DFT results

Within GW (G₀W₀@PBE), 2H-YCuO2 is found to have a theoretical bandgap of 3.7 eV. As measured, YCuO2 (phase not stated) has an optical gap of 3.5 eV. hexagonal vanadium diboride was studied in LDA (VWN), where its density of states within about 0.4 eV of the Fermi energy equals 0.391 states/eV per atom. Al2 Ga1 N3 (space group Cmc21) was studied in HSE06, where its theoretical smallest direct gap equals 4.80 eV, its mass per unit volume equals 4.29 g/cm³ and its formation energy ΔEcp relative to the most competing phases equals 1 meV per atom. Measurements on Al2 Ga1 N3 (alloy, P63mc) find a band gap of 4.87 eV (film, optical transmittance and reflectance). Ca1 Si1 Zn1 (space group F-43m) was studied in HSE06 (remark: without LO-TO splitting), where its top zone-centre optical mode equals 307 1/cm. Cs2 Mn1 O7 P2 (space group Cm) was studied in HSE06, where its theoretical smallest direct gap equals 4.55 eV and its mass per unit volume equals 3.36 g/cm³. Experimentally, Cs2 Mn1 O7 P2 (Pnma) has a density of 3.775 g/cm³ (calculated from X-ray cell). dicobalt phosphide (space group Fm-3m) (double counting: fixed, kelvin: 600) was studied in PBEsol+DMFT at 600 K with a fixed double counting, where its relative DMFT spectral weight of the magnetic ions at the poorer gap edge (taken as 0 for no gap or a gap set by a wide band) equals 0.0 %. Al1 Ga1 P2 (space group P-4m2) was studied in PBEsol, where its bulk modulus equals 86 GPa. Cr1 Li1 Mg6 O8 (space group P4/mmm) was studied in PBE+U, where its largest local spin magnetic moment μ_spin equals 2.900 μ_B. Within vdW-DF3-opt2, Bi1 Cd1 I1 O2 (space group Cmc21) is found to have a theoretical bandgap of 2.2 eV. Measurements on Bi1 Cd1 I1 O2 (alloy, I4/mmm) find a band gap of 2.52 eV (nanostructure, optical absorption edge). As2 Ba2 Cd1 (space group Cmc21) was studied in r2SCANh, where its volume equals 33 Å3/atom. When it is measured, the volume is 32.18 Å³/atom (150 K, diffraction). Within r²SCAN, Ge1 O5 Pb3 (space group P21) is found to have a mass per unit volume of 8.29 g/cm³, a formation energy ΔEcp relative to the most competing phases of -3 meV per atom and a cohesive energy Ec of 4.42 eV per atom. cryolite (sodium hexafluoroaluminate) was studied in r²SCAN, where its electronic dielectric constant equals 1.84, its lowest optic-mode frequency ω_opt,min equals 88 1/cm, its top of the phonon spectrum at Γ with the LO–TO correction applied equals 683 1/cm and its reciprocal effective permittivity for polarons (1/ε∞ − 1/ε0) equals 0.379. Within PBEsol, Cu1 O2 Rh1 (space group R-3m) is found to have a theoretical bandgap of 0.2 eV. In the lab, it shows a band gap of 1.9 eV (3-layer polytype, powder, absorption edge in diffuse reflectance). Within r2SCAN+rVV10, Mg5 Sb2 Sn1 (space group R-3m) is found to have a mass per unit volume of 3.89 g/cm³, a formation energy ΔEcp relative to the most competing phases of 11 meV per atom and a cohesive energy Ec of 2.66 eV per atom. Within PBE, for the best-conducting or the mean polarisation, Ge1 Sr3 Tl2 (space group Cmcm) (wavelength: 633, thickness: 10) is found to have a lowest plasmon energy ħω_p (highest-conductivity or averaged polarization) of 9.89 eV. Li1 O2 Ta1 (space group P63/mmc) was studied in HSE06, where its magnetic moment equals 0.0 μ_B/atom. Within PBE, Gd2 Pt17 (space group R-3m) is found to have a rigidity modulus of 77 GPa and an elastic modulus (E) of 205 GPa. H7 La2 Mn1 (space group R-3m) was studied in PBE, where its mass per unit volume equals 3.87 g/cm³, its formation energy ΔEcp relative to the most competing phases equals 15 meV per atom and its cohesive energy Ec equals 3.27 eV per atom. Cs3 Pd6 Se6 Te2 (space group Amm2) was studied in r²SCAN, where its formation energy per atom equals -0.7 eV per atom. Mn3 O12 Sr5 (space group R-3) was studied in r2SCAN+U, where its magnetic moment equals 0.3 μ_B/atom. Within r2SCAN+rVV10, the (103) facet of Al2 Be1 Te4 (space group I-42m) is found to have a surface semi-local DFT ionization potential (IP) of 5.79 eV and an E_vac − E_CBM (semilocal DFT) of 4.25 eV. Within r²SCAN, Na2AgBiBr6 (space group R3) is found to have an electronic dielectric constant of 4.21. Within RPBE, AlCu3 (space group Pmmm) is found to have a density of states within about 0.2 eV of the Fermi energy of 0.291 states/eV per atom and a mean Fermi speed of 10.04 10⁵ m/s. manganese(II) bromide (space group P-3m1) was studied in r2SCAN+rVV10, where its mass per unit volume equals 4.49 g/cm³ and its cohesive energy Ec equals 3.36 eV per atom. In the lab, MnBr2 (P-3m1) shows a density of 4.39 g/cm³ (hexagonal) and a cohesive energy of 209.4 kcal/mol. B1 Mg1 Na1 O3 (space group C2/c) was studied in r²SCAN, where its static dielectric constant equals 8. wurtzite MgSe (space group P63mc) (+1% biaxial strain in the (0001) plane) was studied in PBE0@PBE, where its theoretical min. direct gap equals 4.127 eV. Measurements on unstrained MgSe (zinc blende, F-43m) find a band gap of 4.05 eV (300 K). Al1 Na1 S2 (space group I-42d) was studied in r2SCAN+rVV10, where its theoretical bandgap equals 4.3 eV. Within HSE06, Ag1 As2 Li5 (space group Pm) is found to have a magnetic moment of 0.0 μ_B/atom. Within r²SCAN, Fe3 Mn1 Ta2 (space group P63/mmc) is found to have a magnetocrystalline anisotropy field from self-consistent r2SCAN calculations of -64.4 T, a self-consistent magnetic hardness factor κ at the r2SCAN level of 0.00, a theoretical maximum BH product from self-consistent r2SCAN calculations of 0 kJ/m³ and a r²SCAN-calculated μ_0M_s of 0.30 T. CaCePt2 (space group Fm-3m) was studied in PBE, where its volume equals 22 Å3/atom. Within HSE06, Ga1 Nd3 O6 (space group Cmc21) (remark: 4f levels left out) is found to have a theoretical bandgap of 5.3 eV. Mg2 Rh1 Ru1 (space group Fm-3m) was studied in PBEsol, where its volume equals 15 Å3/atom.